First-principles data

Calculations on Ca₂Ge₄Pt₃Ta [P4̄m2, no. 115] with r2SCAN yield a shear modulus G of 31.0 GPa, an elastic modulus (E) of 85.5 GPa, a Poisson's ratio of 0.38, a calculated density of 9.90 g/cc and a bulk modulus under hydrostatic loading of 120 GPa.
Calculations on gadolinium niobate [P2/c, no. 13] with r2SCAN yield a mean onsite force constant of the gadolinium atoms of 211 N/m, a mean onsite force constant of the niobium atoms of 551 N/m and a mean onsite force constant of the oxygen atoms of 213 N/m.
With PBEsol on HSE06 bands, we obtain for conduction-band electrons in chalcopyrite magnesium silicon phosphide [I4̄2d, no. 122] a charge-carrier drift mobility μ at a temperature of 300 K of 510 cm²/(V s), a 300 K thermoelectric weighted mobility (μW) of 100 cm²/(V s), a diffusion coefficient D at room temperature of 13 cm²/s, a carrier momentum relaxation time τm at room temperature of 100 fs, an acoustic phonon contribution to resistivity (to the nearest 5%) of 20 and a transport effective mass at room temperature of 0.36 m_0.
Calculations on MgP₂ [I4₁22, no. 98] with MACE-MPA-0 (machine-learned potential) yield a G_Hill of 12.30 GPa, a Hill-averaged Young's modulus of 33.73 GPa, a C11 of 47.64 GPa, a C12 of 39.74 GPa, a C13 of 37.60 GPa and a C33 of 73.55 GPa.
With r2SCAN with spin–orbit coupling, we obtain for conduction-band electrons in InSbSe [Cm, no. 8] an absolute Seebeck coefficient S(T = 300 K) at doping level N = 1e+18 cm⁻³ of -333 μV/K, an absolute Seebeck coefficient S(T = 300 K) at doping level N = 1e+19 cm⁻³ of -151 μV/K, an absolute Seebeck coefficient S(T = 300 K) at doping level N = 1e+20 cm⁻³ of -55 μV/K and an absolute Seebeck coefficient S(T = 300 K) at doping level N = 1e+21 cm⁻³ of -46 μV/K.
Calculations on Mn₃Pr₂S₁₂Sb₄ [P1̄, no. 2] with r2SCAN yield a volume of 22.6 Å^3/atom. Experimentally, Mn3Pr2S12Sb4 (C2/m) has a volume of 22.34 Å³/atom (293 K, diffraction).
Calculations on Cs₂KSb₂Tl [Ibam, no. 72] with r2SCAN+rVV10 yield a K quadrupolar coupling constant CQ (absolute value) of 2.99 MHz, a highest zero-field quadrupole resonance frequency of the K nuclei of 1.56 MHz, a principal component of the electric field gradient at the thallium site of -1.51 ×10²¹ V/m², a Tl quadrupolar asymmetry parameter ηQ of 0.79, a principal component of the electric field gradient at the antimony site of -32.6 ×10²¹ V/m² and a Sb quadrupolar asymmetry parameter ηQ of 0.17.
With r2SCAN, we obtain for Ag₂AsS₃ [Imm2, no. 44] a plasma energy of 2.64 eV, a root mean square (RMS) electron velocity on the Fermi surface of 4.92 ×10⁵ m/s, a ρ·λ of 48.7 ×10⁻¹⁶ Ω m², a minimum plasma energy ħω_p of 0.40 eV, a maximum Drude plasma frequency of 4.50 eV and a resistivity–mean free path product along the best axis of 18.2 ×10⁻¹⁶ Ω m².
Calculations on Cu₂In₂Mg [P3̄m1, no. 164] with r2SCAN yield a volume of 18.2 Å^3/atom.
With r2SCAN+U, we obtain for CoFrO₄P [Pna2₁, no. 33] a number of 3d electrons per cobalt atom in filled states of 7.2, a centre of gravity of the occupied Co 3d states with respect to the top of the valence band of -2.50 eV, a number of 3p electrons per phosphorus atom in filled states of 1.1, a centre of gravity of the occupied P 3p states with respect to the top of the valence band of -5.69 eV, a number of 2p electrons per oxygen atom in filled states of 5.2 and a centre of gravity of the occupied O 2p states with respect to the top of the valence band of -3.43 eV.
With r2SCAN+rVV10, we obtain for AsCl₅Tl₂ [I4mm, no. 107] a distance between the nearest arsenic and chlorine atoms of 2.18 Å and a distance between the nearest thallium and chlorine atoms of 3.33 Å.
With r2SCAN+U, we obtain for CdF₉Fe₂Tl₃ [C2, no. 5] an electron density-of-states effective mass of 0.58 m_0, a conduction band effective density of states Nc at room temperature of 1.1e+19 per cm³, a separation between the lowest conduction band and the next one of the same spin of 1.09 eV, a valence-band density-of-states effective mass of 37 m_0, a 300 K effective density of valence-band states NV of 5.6e+21 per cm³ and an energy offset ΔE to the next same-spin valence band of 1.81 eV.